DFT results

[MEAM (force field)] Fe3Al (Fm-3m): atomic volume = 12 Å^3/atom
[r²SCAN] SrBiCuS2Se (Cmcm): atomic volume = 24 Å^3/atom
[LDA] NiAu3 (P4/mmm): atomic volume = 15 Å^3/atom
[BLYP] HfSiC₂ (Pmc2₁): atomic volume = 13 Å^3/atom
[HISS] Hg₂Cd₂SSe₃ (Pm): atomic volume = 28 Å^3/atom
[r²SCAN] NiIrWMo (Fmmm): atomic volume = 14 Å^3/atom
[SevenNet-l3i5 (machine-learned potential)] PdMn₃Ti₄ (P4/mmm), under uniaxial strain of +1.6% in the [110] direction: atomic volume = 14 Å^3/atom
[HSE06] Al₃Ti₃Si₂C₄ (P3̄m1): atomic volume = 12 Å^3/atom
[r²SCAN] Zr₅Si₂Se₂ (Cmce): atomic volume = 19 Å^3/atom
[r²SCAN] Ge₂TcO₆ (P3̄1m): atomic volume = 10 Å^3/atom
[r2SCAN+rVV10] CuAu-ordered In₀.₅Al₀.₅As: atomic volume = 25 Å^3/atom
[r²SCAN] SrBF₁₀P (P6̄2m): atomic volume = 13 Å^3/atom
[HSE06] HgZn4Te5 (I-4m2): atomic volume = 30 Å^3/atom
[r2SCAN+U+rVV10] FeCu₅Cl₁₂ (P1̄): atomic volume = 21 Å^3/atom
[r²SCAN] Fe₇Ti (Im3̄m): atomic volume = 12 Å^3/atom
[MS2] Ruddlesden-Popper Zr₂Ba₃S₇ (P4₂/mnm): atomic volume = 27 Å^3/atom; vs experiment: volume = 26.32 Å³/atom (153 K, diffraction)
[MACE-MPA-0 (machine-learned potential)] Al₃ZnSc₂ (Pmm2): atomic volume = 18 Å^3/atom
[EAM (force field)] AlWTaTi (F4̄3m): atomic volume = 18 Å^3/atom
[r2SCAN+rVV10] ZrIr2In (Fm-3m): atomic volume = 17 Å^3/atom
[GGA-PBEsol] AlCuSSe (Cc), 67% unlike-species pairs, P1 ordering (remark: doubtful: it relaxed to a cell whose proportions differ from the given one's by over 8%): atomic volume = 20 Å^3/atom
[PET-OMat-S (machine-learned potential)] Ag₂V₃ (I4/mmm): atomic volume = 15 Å^3/atom
[MS-PBEl] GaCdSbS (R3m), under biaxial strain of -0.8% in the (112̄0) plane: atomic volume = 27 Å^3/atom
[r²SCAN] CrN (I4/m): atomic volume = 12 Å^3/atom; vs experiment: CrN (Fm-3m): volume = 8.92 Å³/atom (diffraction)
[r²SCAN] AlGa₂ZnGeN₅ (P1): atomic volume = 11 Å^3/atom
[PET-OMAD-S+D3(BJ) (machine-learned potential)] LiBC4N4 (P-43m): atomic volume = 16 Å^3/atom
[r²SCAN] WV₂Ti (P4/mmm): atomic volume = 15 Å^3/atom
[r²SCAN] CaGeN2 (Pna21): atomic volume = 14 Å^3/atom
[rev-vdW-DF2] tantalum triselenide (TaSe₃) (P2₁/m): atomic volume = 21 Å^3/atom
[r2SCAN+U] TiCr₂NiO₆ (R3): atomic volume = 10 Å^3/atom
[r2SCAN+rVV10] Rb₂NH₂Cl (Pmc2₁): atomic volume = 19 Å^3/atom
[r²SCAN] Pd₂ScY₂ (P4/mbm): atomic volume = 23 Å^3/atom
[GGA-PBEsol] UPt (Cmcm) (remark: doubtful: a label or description may not fit the structure that was computed): atomic volume = 20 Å^3/atom; vs experiment: volume = 21.93 Å³/atom (diffraction)